Computed values

## Sr4Hf2.286Ti0.714O10 in I4/mmm, randomly mixed alloy
hybrid DFT (HSE06) results
calculated band gap: 4.40 eV

## ordered MoGe0.5Sn0.5 in R-3m
DFT (r2SCAN) results
calculated band gap: 0.00 eV

## ilmenite CdSnO3 in R-3, +2.4% biaxial strain in the (10-10) plane
DFT (LDA) results
calculated band gap: 1.00 eV
measured: unstrained CdSnO3 (ilmenite, R-3): band gap 3.07 eV

## ClCsF4 in I4/mcm
hybrid DFT (HSE06) results
calculated band gap: 5.58 eV

## ordered W0.75Mo0.25O3 in I4mm, at 12 GPa
DFT-PBEsol results
calculated band gap: 0.37 eV

## Cd2CsRbSb2 in P4mm
hybrid DFT (HSE06) results
calculated band gap: 0.00 eV

## CMgNb2 in Cm
DFT (r2SCAN) results
calculated band gap: 0.00 eV

## palladium difluoride in P3121
hybrid DFT (HSE06) results
calculated band gap: 2.83 eV

## C3Ge2Si5 in I-4m2
DFT-PBEsol results
calculated band gap: 0.00 eV

## F4H4NSc in Pnma
hybrid DFT (HSE06) results
calculated band gap: 8.79 eV

## BaCoO5Y2 in Pnma
r2SCAN+U results
calculated band gap: 2.69 eV

## GaN3Ra3 in Cmcm
DFT (r2SCAN) results
calculated band gap: 0.54 eV

## Ba3Se8V2 in R-3m
hybrid DFT (HSE06) results
calculated band gap: 1.51 eV

## tantalum(IV) selenide, 2D slab, bilayer, one layer rotated by 180°, Se directly above Se
HSEsol results
calculated band gap: 0.00 eV

## O5RhS in C2/c
hybrid DFT (HSE06) results
calculated band gap: 0.00 eV

## Al2LaLuO6 in R32
HSE06@PBE results
calculated band gap: 7.10 eV

## Si8W in I4/mmm, same cell size and shape as WAl8
hybrid DFT (HSE06) results
calculated band gap: 0.00 eV

## HfTe4 in P4/mcc
hybrid DFT (HSE06) results
calculated band gap: 0.00 eV

## KLaIn2Br6 in R3
hybrid DFT (HSE06) results
calculated band gap: 4.00 eV

## Rh3Si2Y3 in Pnma
DFT (r2SCAN) results
calculated band gap: 0.00 eV

## Al5AsP3Sb in R3m
r2SCAN+rVV10 results
calculated band gap: 0.34 eV

## lithium silicofluoride in P-31m, same cell size and shape as Li2TiF6
M05-2X results
calculated band gap: 14.53 eV

## Ca5Sn4 in Pnma
hybrid DFT (HSE06) results
calculated band gap: 0.00 eV

## cerussite (lead(II) carbonate) in Pnma
r2SCANh results
calculated band gap: 4.56 eV
measured: band gap 4.4 eV

## Ir3Si in I4/mcm
DFT (r2SCAN) results
calculated band gap: 0.00 eV

## MgBi2O6 in Cmmm
hybrid DFT (HSE06) results
calculated band gap: 0.28 eV
measured: MgBi2O6 (phase not stated): band gap 1.8 eV (approximate, n-type conductor)

## Pt2Ni3Pb4 in P3m1
HSEsol results
calculated band gap: 0.00 eV

## ordered In0.75Ga0.25Se in Cmcm
hybrid DFT (HSE06) results
calculated band gap: 0.94 eV

## AlCu4Mg3 in I4/mmm
SOGGA results
calculated band gap: 0.00 eV

## chalcopyrite cadmium tin diarsenide in I-42d
HISS results
calculated band gap: 0.64 eV
measured: band gap 0.26 eV

## IrRh2Ti in P4/mmm
hybrid DFT (HSE06) results
calculated band gap: 0.00 eV

## BCrO4 in I-4
BLYP results
calculated band gap: 0.16 eV